First-principles data

At the r2SCAN+rVV10 level, monoclinic Cl$_8$H$_2$Rb (space group C2/m, #12) shows a calculated band gap of 0.0 eV. According to HSE, rhombohedral CsF$_6$K$_2$Pu (space group R3, #146) has a calculated band gap of 3.5 eV. At the HSE level, Ru2NiAgAl6 (space group Amm2) shows a calculated band gap of 0.0 eV. According to HSE, trigonal O$_6$PtPuZn (space group P-31c, #163) has a calculated band gap of 2.1 eV. According to HSE, monoclinic InP$_2$S$_7$Tl$_2$ (space group C2/m, #12) has a calculated band gap of 2.6 eV. At the HSE06@PBE level, hexagonal SiP$_2$O$_7$ (silicon pyrophosphate) (space group P6$_3$/m, #176) (+2% biaxial strain in the (0001) plane, other dimensions held) shows a calculated band gap of 7.9 eV. At the r²SCAN level, tetragonal Ac$_2$AgO$_4$ (space group I4/mmm, #139) shows a calculated band gap of 0.0 eV. At the HSE level, Th3Cu4P4O2 (space group I4/mmm) shows a calculated band gap of 0.0 eV. According to HSE, monoclinic PaSe$_3$Sn (space group P2$_1$/m, #11) has a calculated band gap of 1.5 eV. At the r²SCAN level, hexagonal NaPZn (space group P-6m2, #187) shows a calculated band gap of 0.8 eV. According to HSE, trigonal AlSiTe (space group P-3m1, #164) has a calculated band gap of 1.5 eV. According to r²SCAN, monoclinic As$_3$BiS$_2$Y$_6$ (space group C2/m, #12) has a calculated band gap of 0.0 eV. At the HSE03 level, the (010) surface of CuAlSTe (space group Cc) (15.9 Å film) shows a calculated band gap of 1.9 eV. At the GW (G0W0 from r2SCAN) level, rhombohedral Ag$_2$O$_{11}$Ta$_4$ (space group R-3c, #167) (start: r²SCAN) shows a calculated band gap of 4.3 eV. In the lab, Ag2O11Ta4 (R-3c) shows a band gap of 3.9 eV (powder). At the WC level, TlHgRhI6 (space group P312) shows a calculated band gap of 0.7 eV. At the r²SCAN level, tetragonal Rh$_9$W$_2$Zn (space group P4/mmm, #123) shows a calculated band gap of 0.0 eV. At the HSE level, trigonal N$_2$OTaY (space group P3$_2$21, #154) shows a calculated band gap of 2.9 eV. In experiments on N2OTaY (alloy, Pnma), the band gap is 2.1 eV (diffuse reflectance). At the HSE level, tetragonal F$_8$Rb$_3$U (space group I4/mmm, #139) shows a calculated band gap of 3.4 eV. At the HSE level, monoclinic F$_4$K$_2$O$_2$Ru (space group C2/m, #12) shows a calculated band gap of 3.1 eV. At the HSE level, cubic titanium trialuminide (+1% uniaxial strain along [110]) shows a calculated band gap of 0.0 eV. In the lab, unstrained TiAl3 (phase not stated) shows a band gap of 0 eV (metallic, no gap). According to HSE, a randomly mixed alloy of SrW$_{0.5}$Mo$_{0.5}$O$_4$ (space group I4$_1$/a, #88) has a calculated band gap of 5.4 eV. At the HSE level, GaAl2C (space group R-3m) shows a calculated band gap of 0.0 eV. At the HSE level, rhombohedral RbUO$_2$(NO$_3$)$_3$ (rubidium uranyl nitrate) (space group R-3c, #167) shows a calculated band gap of 4.9 eV. According to HSE, orthorhombic AlBaGaSe$_4$ (space group Ama2, #40) (+1.5% uniaxial strain along [001]) has a calculated band gap of 3.4 eV. According to HSE, monoclinic Ge$_2$KO$_6$Y (space group C2/c, #15) has a calculated band gap of 5.5 eV. At the r²SCAN level, tetragonal BaO$_8$Ta$_5$ (space group P4/m, #83) shows a calculated band gap of 0.0 eV. At the HSE level, La4CeP5 (space group I4/m) shows a calculated band gap of 0.1 eV. At the HSE level, a randomly mixed alloy of Sn$_{0.242}$Zr$_{0.758}$Se$_2$ (space group P-3m1, #164) shows a calculated band gap of 0.8 eV. At the r2SCAN+SOC level, tetragonal AuIn$_2$ (space group I4/mcm, #140) shows a calculated band gap of 0.0 eV. In the lab, AuIn2 (Fm-3m) shows a band gap of 0 eV (a metal, no gap). According to MN12-SX, β-strontium cyanamide (+5.4% shear strain between [11-20] and [0001]) has a calculated band gap of 3.6 eV. At the HSE level, orthorhombic IrNiO$_4$ (space group Cmmm, #65) shows a calculated band gap of 0.7 eV. According to HSE, orthorhombic EuB$_4$O$_7$ (europium(II) tetraborate) (space group Pmn2$_1$, #31) has a calculated band gap of 4.8 eV.